- tetragonal Mn4Cu2Ga2N in P4/mmm: DFT-r2SCAN per-atom electron population of the occupied Mn(3d) states 5.6, occupied Mn 3d band centre relative to E_F -2.94 eV, per-atom electron population of the occupied Cu(3d) states 9.7, occupied Cu 3d band centre relative to E_F -3.42 eV, per-atom electron population of the occupied Ga(4s) states 1.4, occupied Ga 4s band centre relative to E_F -7.00 eV
- diamond (111) covered by Y3Si5: DFT-r2SCAN interfacial energy per unit area (γ_int) 2.78 J m-2
- Mn2Co3Ge in P-3m1, (11-20) surface: DFT-r2SCAN surface energy γ 2.19 J m-2
- trigonal Mg2Hg4SSe5 in P3m1, under biaxial strain of -2% in the (0001) plane: DFT-HSE06 calculated lowest direct band-gap energy E_dir 0.426 eV
- tetragonal Ca2NiPdN in P4/mmm: DFT-r2SCAN ε′(633 nm) 3.3, ε_2 at 633 nm 16
- tetragonal V5W2Fe in I4/mmm: DFT-r2SCAN DOS(E_F) 0.71 per eV per atom
- rhombohedral SbI3 in R-3, Mg(Sb), in equilibrium with the host's decomposition products: r2SCAN+rVV10 with HSE06 band edges (remark: further charges may be stable) defect formation energy of the -1 charge state for E_F at the valence band edge 1.30 eV
- Ga(NO2)(NO3)4 in C2, (11-1) surface: r2SCAN+rVV10 (remark: may be polar) surface energy γ 0.24 J m-2
- monoclinic CaBi2F8 in C2/m: DFT-r2SCAN Bi NQCC (absolute value) 158 MHz, highest Bi NQR frequency 25.3 MHz
- cubic VN: DFT-r2SCAN zero-point volume expansion 0.64 % of volume, volume V at T = 300 K 9.00 Å3/atom, ρ(300 K) 5.99 g cm⁻³, static bulk modulus 264 GPa, incompressibility at 0 K 257 GPa, incompressibility at 300 K 255 GPa; vs measured: volume = 8.82 Å³/atom (293 K, diffraction), density = 6.1 g/cm³ (face-centred cubic); VN (B1, Fm-3m): bulk modulus = 268 GPa (film on MgO substrate, may not reflect bulk value)
- Fm-3m PbS(111) on R-3m Bi2Te2S(0001): r2SCAN+rVV10 interfacial work of separation 0.30 J m-2, shortest nearest-neighbour distance across the interface 3.53 Å
- monoclinic RhAs4 in P2_1/c: DFT-r2SCAN unscreened free-carrier plasma energy ħω_p 3.51 eV, minimum principal-axis bare plasma energy ħω_p,min 1.66 eV, energy of the lowest plasmon mode 19.94 eV, solar absorptance α_s (opaque) 53 %, visible light transmission (VLT) through a 10 nm film 27 %, spectral width of the hyperbolic regime 0.12 eV
- K3NpSn2S6 in C2/m, 237Np Mössbauer spectrum: r2SCAN+rVV10 Np Mössbauer shift δ (w.r.t. NpAl2) -5 mm/s
- monoclinic MgBeSe2 in Cm, holes: HSE06 + SOC 300 K Seebeck coefficient when doped to 1e+18 carriers per cubic centimeter 484 μV/K, 300 K Seebeck coefficient when doped to 1e+19 carriers per cubic centimeter 292 μV/K, 300 K Seebeck coefficient when doped to 1e+20 carriers per cubic centimeter 133 μV/K, 300 K Seebeck coefficient when doped to 1e+21 carriers per cubic centimeter 56 μV/K
- MgZnS2 in I-42d: DFT-r2SCAN (remark: signs depend on the cell's orientation) electronic contribution to the Pockels coefficient r41 -0.89 pm/V, electronic contribution to the Pockels coefficient r63 -0.91 pm/V
- Mn5GaS8 in F-43m: DFT-HSE06 calculated energy gap 0.00 eV